First-principles data

crystal	symmetry	case	theory	remark	result	lab value
inverse spinel MgFe$_{2}$O$_{4}$	Imma	-	PBE+U	-	isotropic shear modulus 74.7 GPa; isotropic modulus of elasticity E 194 GPa; isotropic Poisson ratio ν 0.301	MgFe2O4 (alloy, Fd-3m): shear modulus = 80.1 GPa (ultrasonics at 300 MPa)
Sr$_{3}$Mg$_{3}$Ga$_{8}$	Immm	-	r2SCAN meta-GGA	-	unscreened free-carrier plasma energy ħω_p 3.82 eV; minimum principal-axis bare plasma energy ħω_p,min 2.85 eV; lowest plasmon frequency 12.60 eV; solar absorptivity of the opaque material 39 %; T$_{vis}$ of a 10 nm film 15 %; hyperbolic spectral bandwidth Δ(ħω) 0.00 eV	-
a-Al$_{0.9}$Nb$_{0.1}$O$_{1.6}$ deposited on 4H-SiC	-	-	r2SCAN with hybrid band edges	a learned potential made the glass; this method failed a lab check: barrier for electrons	conduction band discontinuity (Al$_{0.9}$Nb$_{0.1}$O$_{1.6}$ relative to 4H-SiC) 0.729 eV	-
Rb2NaScI6	Fm-3m	-	r2SCAN+rVV10	-	number of electrons in occupied 4p states per Rb atom 6.0; normalized first moment of the occupied Rb 4p projected density of states about the VBM -10.45 eV; number of electrons in occupied 3d states per Sc atom 1.6; number of electrons in occupied 5p states per I atom 5.5; normalized first moment of the occupied I 5p projected density of states about the VBM -1.43 eV	-
CrRh2Te4	C2/m	-	r2SCAN meta-GGA	-	DOS at the Fermi level (SOC included) 0.33 per eV per atom	-
LiAc$_{3}$Ti$_{2}$O$_{9}$	P$\bar{3}$m1	-	r2SCAN meta-GGA	-	E$_{f}$ -3.52 eV/atom	-
Pd(001) on YVO4(110) (zircon structure)	-	-	r2SCAN+rVV10 with HSE06 band edges	-	n-type Schottky barrier 0.73 eV	-
orthorhombic Ca$_{2}$Si	-	vacant calcium site (Va$_{Ca}$), crystallographic site 4c, frac. coords. [0.02, 0.25, 0.18]	r2SCAN with HSE06 band edges	-	(0/−) thermodynamic transition level above the valence band edge 0.01 eV; (0/−) thermodynamic transition level below the conduction band edge 0.70 eV; (−/2−) thermodynamic transition level above the valence band edge 0.04 eV; (−/2−) thermodynamic transition level below the conduction band edge 0.67 eV	-
Ca$_{2}$Ni$_{2}$Ga$_{3}$	C2/m	-	r2SCAN meta-GGA	-	calcium 3d density of states at the Fermi energy per eV per calcium atom 0.27; nickel 3d density of states at the Fermi energy per eV per nickel atom 0.38; gallium 4s density of states at the Fermi energy per eV per gallium atom 0.031; gallium 4p density of states at the Fermi energy per eV per gallium atom 0.31	-
Fm$\bar{3}$m TmN(100)/P4mm BaTiO$_{3}$(110) interface	-	-	r2SCAN+rVV10	-	separation work 1.04 J m-2; smallest cross-interface atomic separation 2.23 Å; interfacial dipole energy 0.0809 eV	-
La$_{3}$Nb$_{0.5}$Sb$_{0.5}$O$_{7}$	Cmcm	chemically disordered alloy	r2SCAN meta-GGA	The cell didn't keep the structure that is given, since the atoms of one kind of site moved 0.12 Å together, so its values are those of a distorted form	energy of mixing -0.5 meV atom⁻¹; regular-solution interaction parameter -0.024 eV per shared site; theoretical density 6.38 g/cm^3; excess volume over the linear Vegard interpolation between end members 0.3 %	-
SrGaS3	P-1	-	r2SCAN meta-GGA	-	S rms displacement from equilibrium along a, ⟨u_a²⟩^(1/2), at 298 K 0.130 Å; S rms displacement from equilibrium along b, ⟨u_b²⟩^(1/2), at 298 K 0.120 Å; r.m.s. amplitude of thermal vibration of S along the c-axis at T = 298 K 0.125 Å	-
C10H10Br6N2O2U	P-1	-	r2SCAN+rVV10	-	elastic constant C$_{45}$ -3.1 GPa; elastic constant C$_{46}$ 3.8 GPa; elastic constant C$_{56}$ -1.9 GPa	-
CaIrGa$_{6}$	P4/mmm	-	r2SCAN meta-GGA	-	closest Ga–Ga contact distance 2.43 Å; closest Ir–Ga contact distance 2.54 Å; closest Ca–Ga contact distance 3.22 Å	-
Sc$_{3}$GaN	Pm$\bar{3}$m	dilute oxygen substituting for nitrogen (O$_{N}$)	r2SCAN meta-GGA	-	solution enthalpy at the solid solubility limit 0.00 eV; solute relaxation volume -1.8 Å³ per solute atom	-
GaZrTaO6	P321	-	HSE06 hybrid DFT	-	theoretical direct gap E$_{g}$^dir 5.32 eV	-
Ru(0001)/NbC(001)	-	-	r2SCAN+rVV10	-	ideal work of separation (W$_{sep}$) 3.74 J m-2; work of adhesion (lesser of the work of separation and twice the metal surface energy) 3.74 J m-2; Young's contact angle 81.2 deg; interfacial spacing d 2.09 Å	-
MgLaAu₂Zn₂	C2/m, monoclinic	-	HSE06 hybrid DFT	-	density of electronic states g(E) within roughly 0.4 eV on either side of the Fermi level 0.494 states/eV per atom	-
La2HfN2S2	I4/mmm	holes	HSE06 + SOC	-	Seebeck coefficient S at T = 600 K and doping concentration 1e+18 cm⁻³ 531 μV K⁻¹; Seebeck coefficient S at T = 600 K and doping concentration 1e+19 cm⁻³ 334 μV K⁻¹; Seebeck coefficient S at T = 600 K and doping concentration 1e+20 cm⁻³ 149 μV K⁻¹; Seebeck coefficient S at T = 600 K and doping concentration 1e+21 cm⁻³ 53 μV K⁻¹	-
Y$_{3}$Te$_{2}$S	C2/m	-	r2SCAN+rVV10	-	electric field gradient V$_{zz}$ at S -0.38 ×10²¹ V/m²; S quadrupolar asymmetry parameter η$_{Q}$ 0.46; magnitude of C$_{Q}$(S) 0.642 MHz; highest S NQR frequency 0.332 MHz	-
NdRuSi	P4/nmm	-	r2SCAN meta-GGA	-	σ$_{abs}$/V for a small spherical nanoparticle in water at λ = 400–700 nm 16 μm²/μm³; σ$_{abs}$/V for a small spherical nanoparticle in water at λ = 700–1350 nm 7.4 μm²/μm³	-
Y$_{8}$NSe$_{3}$S$_{3}$	R$\bar{3}$m	neutral yttrium self-interstitial (Y$_{i}$), periodic cell with 30 atoms	HSE06 hybrid DFT	-	density of electronic states g(E) within roughly 0.4 eV on either side of the Fermi level 0.352 states/eV per atom	-
TiGe$_{3}$	Cmcm	-	r2SCAN meta-GGA	-	theoretical density 6.582 g/cm^3; mean nearest-neighbor separation 2.559 Å; cell parameter a 3.742 Å; unit-cell parameter b 19.00 Å; cell length c 3.771 Å; ⟨d$_{NN}$⟩ (Ti site, 10-fold coordination) 2.792 Å	-
SrCuTeF	P4/nmm	n-type carriers	HSE06 + SOC	-	maximum PF/τ at 300 K with a Seebeck coefficient of at least 100 μV/K in magnitude 3.2 ×10¹⁰ W/(m K² s); maximum PF/τ at 600 K with a Seebeck coefficient of at least 100 μV/K in magnitude 17 ×10¹⁰ W/(m K² s)	-
half-Heusler ZrPtSn(1 1 1) slab	-	outermost layer Zr, subsurface Pt, from the bulk band edges	r2SCAN meta-GGA	-	VBM depth below vacuum 3.50 eV	-
SrIrZn$_{2}$	R3m	biaxial ε$_{∥}$ = -4.5%, (0001) plane	DFT-LDA	-	theoretical E$_{g}$ 0.00 eV	-
GdAgZnP$_{2}$	P3m1	-	r2SCAN shifted to the HSE06 gap	-	refractive index in the long-wavelength limit 3.79; optical permittivity ε$_{opt}$ 14.4; RI at 589 nm 4.99; optical birefringence (λ → ∞) 0.024; birefringence Δn at 589 nm 0.228; absorption threshold for vertical transitions at α = 1 μm⁻¹ 1.35 eV	-
GeSiO$_{4}$	I$\bar{4}$	-	r2SCAN meta-GGA	-	κ$_{lat}$ along the a axis at 300 K from the phonon Boltzmann equation in r2SCAN 13.17 W/(m·K); phonon thermal conductivity along b at 300 K from r²SCAN Boltzmann transport calculations 13.17 W/(m·K); c-axis lattice thermal conductivity at 300 K from the Boltzmann transport equation with r2SCAN 8.99 W/(m·K); phonon MFP at 50% of cumulative κ$_{L}$ at 300 K from the Boltzmann transport equation with r2SCAN 20.0 nm; average lattice thermal conductivity κ$_{L}$ at 300 K without isotope scattering (Boltzmann transport equation, r2SCAN) 11.88 W/(m·K); τ$_{4ph}$⁻¹/τ$_{tot}$⁻¹ for heat-carrying modes (r2SCAN-BTE, T = 300 K) 40.0 %	-
β-ZrSi	-	biaxial ε$_{∥}$ = +1%, (010) plane	r2SCAN meta-GGA	without LO-TO splitting	maximum zone-center phonon frequency (no LO-TO splitting) 383 cm-1	-
Pu2BrF4	R-3m	-	r2SCAN+U	-	imaginary part of the interband dielectric function at 0.5 eV 0.00; imaginary part of the interband dielectric function at 0.75 eV 0.03; imaginary part of the interband dielectric function at 1 eV 0.20; imaginary part of the interband dielectric function at 1.25 eV 0.12; imaginary part of the interband dielectric function at 1.5 eV 0.07; imaginary part of the interband dielectric function at 2 eV 0.22	-
TaV$_{2}$Mo$_{3}$	P4/mmm	-	r2SCAN meta-GGA	-	magnitude of C$_{Q}$(V) 0.452 MHz; highest V NQR frequency 0.097 MHz	-
C$_{12}$H$_{11}$FeNO$_{5}$S	P$\bar{1}$	-	r2SCAN+rVV10	-	effective mass of electrons (23° from the normal to the a–c plane) 5.4 m0; electron m* at 12° relative to [01$\bar{1}$] 11 m0	-